SrAgInF6 (P42nm, No. 102) by r²SCAN (remark: has imaginary modes) → highest polar longitudinal frequency 512 cm-1
Y3IrGa3Si2 (P-62m, No. 189) by r²SCAN → resistivity times mean free path along worst axis 39.1 ×10⁻¹⁶ Ω m²
Mg2PtCu (P4/mmm, No. 123) by r²SCAN → mean Bader basin volume (Mg) 5.4 Å³, mean Bader basin volume (Pt) 29.5 Å³, mean Bader basin volume (Cu) 21.1 Å³
SrAl2Ge2O8 (P-3, No. 147) by r²SCAN → strongest infrared line 781 cm-1, strongest infrared line's intensity 2835 km/mol, total infrared intensity 7574 km/mol, highest polar longitudinal frequency 1148 cm-1
BaCaV2O7 (Pnma, No. 62) by r²SCAN → hole mass (along b) 2.2 m_e, hole mass (along c) 9.3 m_e, hole mass (along a) 9.7 m_e
MgZrGe (Pnma) by r²SCAN → electrons per atom (filled shells, Zr 4d) 3.3, band centre from the Fermi level (filled shells, Zr 4d) -1.95 eV, electrons per atom (filled shells, Ge 4s) 1.5, band centre from the Fermi level (filled shells, Ge 4s) -9.36 eV, electrons per atom (filled shells, Ge 4p) 3.6, band centre from the Fermi level (filled shells, Ge 4p) -3.15 eV
LiLuP4O12 (C2/c, No. 15) by r²SCAN → mean Bader basin volume (Li) 3.1 Å³, mean Bader basin volume (Lu) 11.7 Å³, mean Bader basin volume (P) 2.8 Å³, mean Bader basin volume (O) 15.7 Å³
Ac2SeTeH2 (P-3m1, No. 164) by HSE → bulk modulus 63 GPa
Sr4Ni3C5 (C2/m) by r²SCAN → plasma frequency 1.34 eV, rms Fermi velocity 2.29 ×10⁵ m/s, resistivity times mean free path 70.5 ×10⁻¹⁶ Ω m², lowest plasma frequency 0.74 eV, highest plasma frequency 1.64 eV, resistivity times mean free path along best axis 46.3 ×10⁻¹⁶ Ω m²
Ba2CuZnO2Se2 (P3m1, No. 156) by r²SCAN → elastic constant (C11) 88.8 GPa, elastic constant (C12) 48.5 GPa, elastic constant (C13) 35.7 GPa, elastic constant (C33) 80.7 GPa, elastic constant (C44) 24.0 GPa, elastic constant (C14) -0.5 GPa
Zr4NiCu (I422, No. 97) by r²SCAN (remark: metallic, and in good metals electrons carry most of the heat) → bulk over shear modulus 7.25, longitudinal sound speed 4.39 km/s, transverse sound speed 1.50 km/s, mean sound speed 1.70 km/s, Debye temperature 191 K, minimum lattice thermal conductivity 0.58 W/(m K)
WC (P4/nmm, No. 129) by DFT-LDA → reflectance at 589 nm 59.78 %, refractive index at 589 nm 2.034, extinction coefficient at 589 nm 3.320, refractive index at 193 nm 2.537, extinction coefficient at 193 nm 2.097
P-3m1 MgI2(0001) on P63/mmc GaS(0001) by r²SCAN+rVV10 with HSE06 band edges → valence offset (film less substrate) -0.614 eV, conduction offset (film less substrate) 1.25 eV
Sr8Mg2NiPt (Imm2, No. 44) by r²SCAN (remark: the magnetic order is undecided) → largest atomic moment 0.11 μB, magnetisation 0.02 T, size of the spin polarisation at Fermi level 26 %
RhI2Cl (C2/m, No. 12) by r²SCAN+rVV10 → nearest neighbours (Rh–Cl) 2.41 Å, nearest neighbours (Rh–I) 2.63 Å
Cu4TeSe2S (I-4, No. 82) by r²SCAN → unscreened plasma energy of free electrons 4.17 eV, least unscreened plasma energy over polarisations 4.03 eV, lowest plasmon 2.50 eV, width of clear window above plasmon 0.04 eV, plasmonic quality −ε1/ε2 at 633 nm 3.9, sunlight absorbed by an opaque piece 28 %
ordered TiS0.5Se1.5 (Pm, No. 6), uniaxial strain ∥ [100]: -1.5% by rVV10 → lattice constant a 5.930 Å, lattice constant b 3.550 Å, lattice constant c 6.148 Å, density 4.680 g/cm³, mean distance to the nearest neighbour 2.509 Å, shortest distance from Se to its first shell of neighbours 2.572 Å
Na2PbGeSe4 (Cm, No. 8) by GGA-PBEsol → computed widest gap near the Fermi level 1.312 eV, computed gap between filled and empty levels 1.312 eV
chalcopyrite BeSnAs2 by strained cells' stresses (r²SCAN) → longitudinal modulus, as AMSET was given it 130 GPa
BaCaVF6 (P-31c, No. 163) by HSE → electronic permittivity 2.07, refractive index 1.44, birefringence 0.017, reflectance below the gap 0.032, electronic polarisability 9.82 Å³ per formula unit
Sr2CaGa2 (R-3m, No. 166) by r²SCAN → states at the Fermi level per eV per atom of its element (Sr 4d) 0.55, states at the Fermi level per eV per atom of its element (Ca 3d) 0.28, states at the Fermi level per eV per atom of its element (Ga 4s) 0.014, states at the Fermi level per eV per atom of its element (Ga 4p) 0.45
shandite Rh3Sn2S2(01-12) slab (R-3m, No. 166), S termination above 2 Rh and, on the other side, RhSn2 termination above S by r²SCAN → mean surface energy 0.86 J/m², mean tensile surface stress averaged over directions 0.7 N/m
stannite-type Cu2CdSnS4, uniaxial strain ∥ [100]: +3.6% by r²SCAN → lattice constant c 10.74 Å, density 4.733 g/cm³, mean distance to the nearest neighbour 2.363 Å, shortest distance from Cd to its first shell of neighbours 2.554 Å, longest distance from Cd to its first shell of neighbours 2.554 Å, mean transverse strain -1.423 % [observed: unstrained Cu2CdSnS4 (stannite, I-42m): a = 5.586, c = 10.834 Å (300 K), density 4.778 g/cm³ (300 K, X-ray)]
Rb6Au2O (P21/c, No. 14) by r²SCAN → field gradient Vzz (O) 0.70 ×10²¹ V/m², quadrupole coupling size (O) 0.434 MHz, highest NQR line (O) 0.128 MHz
inverse trirutile Cr2WO6 (P42/mnm, No. 136) by r²SCAN+U → rms displacement along one axis at 0 K (Cr) 0.035 Å, rms displacement along one axis at 0 K (W) 0.026 Å, rms displacement along one axis at 0 K (O) 0.051 Å
ZrRhAu2 (I4/mmm) by r²SCAN → colour CIELAB (L*) 79, colour CIELAB (a*) 0.00, colour CIELAB (b*) -3, colour CIELAB (C*) 3
Zr4RhBi2 (I4/mcm) by r²SCAN → field gradient Vzz (Zr) 5.78 ×10²¹ V/m², field gradient's asymmetry (Zr) 0.01, quadrupole coupling size (Zr) 24.6 MHz, highest NQR line (Zr) 7.38 MHz, field gradient Vzz (Rh) -0.60 ×10²¹ V/m², field gradient's asymmetry (Rh) 0.00
C30H18N4 (P-1, No. 2) by r²SCAN+rVV10 → energy above hull 251 meV/atom, cohesive energy 5.52 eV/atom, density 1.41 g/cm³
AmHf(BO3)2 (R-3c, No. 167) by r²SCAN → volume 12.2 Å³ per atom
SrCu2SiS4 (I-42m), (100) surface, 12.3 Å film by GGA-PBEsol → computed smallest direct gap 1.550 eV [observed: bulk SrCu2SiS4 (P31): smallest direct gap 3.4 eV (powder, diffuse reflectance)]
WRuSiGe3 (Amm2) by GGA-PBEsol → longitudinal speed of sound in a polycrystal 5.435 km/s, transverse speed of sound in a polycrystal 2.967 km/s, elastic Debye temperature 404.3 K
RbLuS2 (R-3m), electrons by r²SCAN with spin–orbit coupling → Seebeck coefficient at 600 K (doping 1e+18 per cm³) -616 μV/K, Seebeck coefficient at 600 K (doping 1e+19 per cm³) -419 μV/K, Seebeck coefficient at 600 K (doping 1e+20 per cm³) -227 μV/K, Seebeck coefficient at 600 K (doping 1e+21 per cm³) -78 μV/K